* NiCo3Si4 (R3): PET-OMAD-S (machine-learned potential) S_298.15 168.80 J/(mol K)
* orthorhombic CaZn2O3 (Cmc21, orthorhombic): PET-MAD, harmonic, at constant volume, on a structure that the potential relaxed and DFT didn't lattice specific heat Cv at 298 K (harmonic phonons, ML potential) 121.2 J/(mol K)
* tetragonal NbVIr2 (P4/mmm, tetragonal): r2SCAN hull distance 8 meV per atom, cohesive energy per atom 6.94 eV atom⁻¹, density of states at the Fermi level 0.52 per eV per atom, unrenormalised electronic heat capacity coefficient 4.92 mJ/(mol K²), density 14.84 g cm⁻³, ΔHf (incl. SOC) -0.603 eV atom⁻¹
* tetragonal Ni8Pd (I4/mmm, tetragonal): r2SCAN hull distance 23 meV per atom, cohesive energy per atom 4.57 eV atom⁻¹, density of states at the Fermi level 1.18 per eV per atom, unrenormalised electronic heat capacity coefficient 25.11 mJ/(mol K²), density 9.61 g cm⁻³
* cubic Ba2NiPtO6 (Fm-3m, cubic): r2SCAN+U hull distance 64 meV per atom, density of states at the Fermi level 0.37 per eV per atom, unrenormalised electronic heat capacity coefficient 8.7 mJ/(mol K²), density 7.90 g cm⁻³, ΔHf (incl. SOC) -1.805 eV atom⁻¹
* zinc-blende nickel mononitride (NiN): PBEsol+DMFT electronic specific heat coefficient Cel/T 5.272 mJ/(mol K²)
* orthorhombic CuRhIrS4 (Imma, orthorhombic): r2SCAN hull distance 0.0 meV per atom, cohesive energy per atom 4.58 eV atom⁻¹, density of states at the Fermi level 0.57 per eV per atom, unrenormalised electronic heat capacity coefficient 9.38 mJ/(mol K²), density 6.82 g cm⁻³, ΔHf (incl. SOC) -0.545 eV atom⁻¹
* rhombohedral RbNdSe2 (R-3m, rhombohedral): r2SCAN+rVV10 vibrational contribution to the entropy at 50 K 26.8 J/(mol K), vibrational contribution to the entropy at 100 K 72.4 J/(mol K), vibrational contribution to the entropy at 200 K 133.6 J/(mol K), vibrational contribution to the entropy at 298 K 172.0 J/(mol K), vibrational contribution to the entropy at 600 K 240.8 J/(mol K), vibrational contribution to the entropy at 1000 K 291.6 J/(mol K)
* tetragonal Ba2HfS4 (I4/mmm, tetragonal): r2SCAN+rVV10 vibrational contribution to the entropy at 50 K 42.0 J/(mol K), vibrational contribution to the entropy at 100 K 107.1 J/(mol K), vibrational contribution to the entropy at 200 K 203.0 J/(mol K), vibrational contribution to the entropy at 298 K 266.0 J/(mol K), vibrational contribution to the entropy at 600 K 383.6 J/(mol K), vibrational contribution to the entropy at 1000 K 471.8 J/(mol K)
* SnTe2 (P-3m1): r2SCAN+rVV10, harmonic, at constant volume (remark: relaxed again to a c axis 15% longer than its try's) harmonic vibrational heat capacity at 298 K calculated with r2SCAN 73.2 J/(mol K)
* rhombohedral Sc4Ag3Ga (R-3m, rhombohedral): r2SCAN hull distance 12 meV per atom, cohesive energy per atom 3.82 eV atom⁻¹, density of states at the Fermi level 0.71 per eV per atom, unrenormalised electronic heat capacity coefficient 13.44 mJ/(mol K²), density 6.05 g cm⁻³
* amorphous S69Se24As7: r2SCAN+rVV10 (remark: a learned potential made the glass) S_vib(300 K) 4.35 k_B per atom, zero-point energy 37.4 meV per atom
* monoclinic SrGa4O7 (C2/c, monoclinic): r2SCAN vibrational contribution to the entropy at 50 K 19 J/(mol K), vibrational contribution to the entropy at 100 K 70 J/(mol K), vibrational contribution to the entropy at 200 K 168 J/(mol K), vibrational contribution to the entropy at 298 K 250 J/(mol K), vibrational contribution to the entropy at 600 K 427 J/(mol K), vibrational contribution to the entropy at 1000 K 571 J/(mol K)
* orthorhombic NdCo2In (Pmma, orthorhombic): r2SCAN hull distance 72 meV per atom, density of states at the Fermi level 0.58 per eV per atom, unrenormalised electronic heat capacity coefficient 5.48 mJ/(mol K²), density 8.09 g cm⁻³, total magnetization excluding 4f moments 3.67 μB per formula unit
* hexagonal Ti5Co3 (P63/mcm, hexagonal): r2SCAN hull distance 127 meV per atom, cohesive energy per atom 4.88 eV atom⁻¹, density of states at the Fermi level 1.06 per eV per atom, unrenormalised electronic heat capacity coefficient 19.92 mJ/(mol K²), density 6.15 g cm⁻³
* amorphous C31H17N28Si24 (ρ = 2.138 g/cm³): r2SCAN+rVV10 (remark: a learned potential made the glass) S_vib(300 K) 1.120 k_B per atom, zero-point energy 151 meV per atom
* orthorhombic Mg2GaPN4 (Pmn21, orthorhombic): first-order quasi-harmonic phonons in HSE06 (with r2SCAN's k-mesh correction) mean linear thermal expansivity αV/3 at 300 K from HSE06 4.3 ppm/°C, HSE06 average coefficient of linear thermal expansion between 300 and 1000 K 6.1 ppm/°C, average Grüneisen parameter at 300 K (HSE06) 0.90, (∂P/∂T)_V at 300 K (HSE06) 2.15 MPa/K, HSE06-calculated bulk modulus in the Reuss approximation at T = 300 K 167.5 GPa, constant-pressure heat capacity Cp at 300 K (HSE06) 128.0 J/(mol K)
* CaCu5-type lanthanum pentanickel, double counting: fixed, kelvin: 600: PBEsol+DMFT at 600 K with a fixed double counting, paramagnetic DMFT gap in the paramagnetic phase 0.0 eV, m*/m_band (DMFT) 1.70, Sommerfeld coefficient γ per formula unit from DMFT 38.3 mJ/(mol K²), largest long-time local moment (z component, paramagnetic DMFT) 0.20 μB, maximum instantaneous local moment along a single axis (DMFT) 1.03 μB; vs experiment: LaNi5 (Haucke compound, P6/mmm): Sommerfeld coefficient = 36.48 mJ/(mol K²) (polycrystal, low-temperature calorimetry); LaNi5 (P6/mmm): band gap = 0 eV (a metal, no gap)
* BaMnCoAs2 (I-4m2): r2SCAN hull distance 41 meV per atom, cohesive energy per atom 3.92 eV atom⁻¹, density of states at the Fermi level 0.14 per eV per atom, unrenormalised electronic heat capacity coefficient 1.60 mJ/(mol K²), density 6.06 g cm⁻³
* orthorhombic ZrMoAl (Imma, orthorhombic): r2SCAN hull distance 28 meV per atom, cohesive energy per atom 5.33 eV atom⁻¹, density of states at the Fermi level 0.83 per eV per atom, unrenormalised electronic heat capacity coefficient 5.88 mJ/(mol K²), density 6.63 g cm⁻³
* B33 HfNi (Cmcm): PET-OMAD-S (machine-learned potential) softest optical mode frequency at q = 0 (negative if unstable) 99.45 1/cm, coefficient of linear expansion at 300 K averaged over the three principal axes 9.560 ppm/°C, Grüneisen constant γ at 300 K 1.656, heat capacity Cp at 300 K 48.50 J/(mol K), S_298.15 73.92 J/(mol K)
* orthorhombic La2Mg4CoRh (Amm2, orthorhombic): r2SCAN hull distance 64 meV per atom, cohesive energy per atom 3.35 eV atom⁻¹, density of states at the Fermi level 0.59 per eV per atom, unrenormalised electronic heat capacity coefficient 11.04 mJ/(mol K²), density 4.82 g cm⁻³
* Sc2MoB6 (P6/mmm): PBEsol softest optical mode frequency at q = 0 (negative if unstable) 265.1 1/cm, coefficient of linear expansion at 300 K averaged over the three principal axes 5.288 ppm/°C, Grüneisen constant γ at 300 K 1.373, heat capacity Cp at 300 K 139.05 J/(mol K), S_298.15 95.94 J/(mol K)
* orthorhombic TiPt4Al (Cmmm, orthorhombic), (001) plane strained biaxially by +3%, remaining dimensions unchanged: PBEsol+DMFT electronic specific heat coefficient Cel/T 6.822 mJ/(mol K²)